Measured properties

In the laboratory, GaN (P63mc, doped, in the basal plane, 300 K) shows an electron mass of 0.237 m_e.